compound	space group	system	experimental value	method	remark	result
monoclinic Sr$_{3}$CaRu$_{2}$O$_{9}$	P2$_{1}$/c, no. 14	-	volume = 13.14 Å³/atom (diffraction)	r²SCAN	-	volume 13.1 Å³/atom
monoclinic Rb$_{6}$BrCl$_{2}$F$_{3}$	C2/m, no. 12	-	-	HSE06	-	calculated band gap 5.69 eV
Si	-	substitutional Fe atom (Fe$_{\mathrm{Si}}$), in the growth that favours it most	-	r²SCAN with HSE06 band edges	further charges may be stable	formation energy with Fermi level at valence band top (charge 0) 3.38 eV; formation energy with Fermi level at valence band top (charge -1) 4.12 eV; formation energy with Fermi level at valence band top (charge -2) 5.48 eV
orthorhombic Sr$_{3}$Al$_{2}$Sn$_{2}$	Immm, no. 71	electrons	-	HSE06 with spin–orbit coupling	-	Seebeck coefficient at 900 K (doping 1e+18 per cm³) -7 μV/K; Seebeck coefficient at 900 K (doping 1e+19 per cm³) -7 μV/K; Seebeck coefficient at 900 K (doping 1e+20 per cm³) -7 μV/K; Seebeck coefficient at 900 K (doping 1e+21 per cm³) -5 μV/K
monoclinic Ca$_{2}$Pt$_{2}$GaSn$_{3}$	Cm, no. 8	-	-	r²SCAN	-	elastic constant (C44) 63.6 GPa; elastic constant (C55) 32.5 GPa; elastic constant (C66) 33.4 GPa; elastic constant (C15) -3.6 GPa; elastic constant (C25) 0.4 GPa; elastic constant (C35) -1.3 GPa
monoclinic CaRhGe	P2$_{1}$/c, no. 14	-	-	r²SCAN	-	absorption of a small sphere in water (400 to 700 nm) 18 μm²/μm³; absorption of a small sphere in water (700 to 1350 nm) 6.4 μm²/μm³
orthorhombic CaAlGaTe$_{4}$	Ama2, no. 40	-	-	TASK	-	calculated band gap 1.73 eV
monoclinic CsCaMnCl$_{5}$	C2/c, no. 15	-	-	r²SCAN+U+rVV10	-	mean spins with what they induce (Mn) 5 μB
triclinic TlWH$_{2}$Cl$_{8}$	P$\bar{1}$, no. 2	-	-	r²SCAN+U+rVV10 shifted to the HSE06 gap	-	refractive index at 589 nm (at 19° from a) 2.17; refractive index at 589 nm (at 9° from c) 2.33; refractive index at 589 nm (at 35° from b) 2.43
rhombohedral Ba$_{3}$V$_{2}$O$_{8}$	R$\bar{3}$m, no. 166	-	volume = 15.88 Å³/atom (diffraction)	LDA	-	volume 15.0 Å³/atom
monoclinic C$_{7}$H$_{3}$BrFNO$_{3}$	P2$_{1}$, no. 4	-	-	r²SCAN+rVV10	-	distance to the next valence band 0.12 eV
monoclinic V$_{6}$Rh$_{5}$Ir	C2/m, no. 12	-	-	r²SCAN	-	mean Bader basin volume (V) 9.7 Å³; mean Bader basin volume (Rh) 17.1 Å³; mean Bader basin volume (Ir) 19.3 Å³